Computed values

- CaMn2Sb2 in P21/m, constrained to the CaMn2Bi2 lattice: r2SCAN meta-GGA (remark: doubtful; without LO-TO splitting) maximum zone-center phonon frequency (no LO-TO splitting) 201 cm-1
- FeNi4 in I4/m, (101) slab, Fe-terminated, with Ni beneath: r2SCAN meta-GGA WF 3.99 eV [experiment: FeNi4 (Fm-3m): work function = 5 eV]
- K3Cd2SbO6 in C2/m, In atom occupying a Cd lattice site, growth conditions giving the lowest defect formation energy: r²SCAN with HSE06 band edges (remark: further charges may be stable) defect formation energy of the +1 charge state for EF at the valence band edge -2.43 eV, defect formation energy of the 0 charge state for EF at the valence band edge 0.85 eV
- Sc6UO12 in R-3: DFT (PBEsol) lowest zone-center optical phonon frequency (negative if imaginary) 133.0 cm-1
- Au8Sn2Ge in C2/m: r2SCAN meta-GGA product of resistivity and electron mean free path along the least favourable axis 17.9 ×10⁻¹⁶ Ω m²
- molybdenum sulfoselenide in P-3m1: r²SCAN+rVV10 effective mass of electrons in the (001) plane 0.79 m_e, electron mass parallel to the c-axis 0.72 m_e
- BeZnSi2P4 in I-4, H in an interstitial position: HSE06 hybrid DFT (1−/1+) CTL above the VBM 1.36 eV, (1−/1+) CTL below the CBM 0.61 eV
- Ca2Mg3Pt2 in C2/m: r2SCAN meta-GGA elastic stiffness C46 1.4 GPa
- Ag2F3 in C2/c: r2SCAN meta-GGA calculated VBM–CBM gap 0.60 eV
- CH3O7PrS in P43: r²SCAN+rVV10 electron effective mass 6.70 m_e
- Zr3Pd4 in R-3, (10-11) slab, terminated by half a layer of Pd, with Pd and Zr beneath: r2SCAN meta-GGA surface relaxation Δz of the outer Pd atoms (relative to the slab center, outward positive) -0.38 Å
- sulvanite Cu3VS4 in P-43m, Mo atom occupying a vanadium lattice site: r²SCAN with HSE06 band edges (remark: further charges may be stable) no. of unpaired e⁻ (charge +1) 0.00, no. of unpaired e⁻ (charge 0) 1
- Ca3MgAg2 in P4/mmm: r2SCAN meta-GGA Vzz at the Mg nucleus -0.25 ×10²¹ V/m², (Vxx − Vyy)/Vzz at the Mg site 0.00, Mg NQCC (absolute value) 1.23 MHz, highest Mg NQR frequency 0.368 MHz, Vzz at the Ag nucleus -1.12 ×10²¹ V/m², (Vxx − Vyy)/Vzz at the Ag site 0.00
- BiFeF6 in R-3: r²SCAN+U Vzz at the Bi nucleus -3.01 ×10²¹ V/m², (Vxx − Vyy)/Vzz at the Bi site 0.11, Bi NQCC (absolute value) 30.8 MHz, highest Bi NQR frequency 5.12 MHz, Vzz at the Fe nucleus -0.56 ×10²¹ V/m², (Vxx − Vyy)/Vzz at the Fe site 0.02
- Y2SbS in R-3m: r²SCAN+rVV10 Vzz at the Y nucleus 0.66 ×10²¹ V/m², (Vxx − Vyy)/Vzz at the Y site 0.00, Vzz at the Sb nucleus 2.60 ×10²¹ V/m², (Vxx − Vyy)/Vzz at the Sb site 0.00, Sb NQCC (absolute value) 34.1 MHz, highest Sb NQR frequency 10.2 MHz
- LaNiPdAl in R3m: r2SCAN meta-GGA product of resistivity and electron mean free path along the least favourable axis 20.0 ×10⁻¹⁶ Ω m²
- Ca2Pt3CuAl4 in P-4m2: r2SCAN meta-GGA modulus of elasticity in shear 22.5 GPa, Young's modulus of elasticity 63.1 GPa, Poisson's ratio 0.40, crystallographic density Dx 7.51 g/cc, modulus of hydrostatic compression 104 GPa, AU 0.42
- CoPtAsO6 in P-31c: r²SCAN+U net magnetic moment μ 0.44 μ_B/atom
- Mg2HfTiO6 in R3, -1.5% uniaxial strain parallel to [0001]: LAK calculated Eg (direct) 4.366 eV
- Mo3Ir in Pm-3n, (111) surface: DFT (PBEsol) surface formation energy 3.23 J/m²
- ScCr2Si2 in I4/mmm: MACE-MPA-0 (machine-learned potential) (remark: not the ground state) heat of formation -0.42 eV atom⁻¹
- FeAl in Pm-3m, +1.6% biaxial strain in the (111) plane: r2SCAN meta-GGA (remark: doubtful: the cell's symmetry or starting geometry may have kept it from a lower structure) average DOS within approximately ±0.2 eV of the Fermi level 0.737 states/eV per atom, Fermi-surface average of vF 4.380 10⁵ m/s, spin polarization near the Fermi level -60.00 %, largest local magnetic moment (spin contribution) 2.271 μ_B, strain energy per atom -24.79 meV/atom, half-trace of the in-plane stress tensor (compression negative) -2.748 GPa [experiment: unstrained FeAl (Pm-3m): ordered moment = 0 μB (for Fe)]
- SrLaN in P4/nmm: DFT (PBEsol) heat of formation -0.80 eV atom⁻¹
- NiPd5 in P-62m: r2SCAN meta-GGA mean atomic volume 14.5 Å³ per atom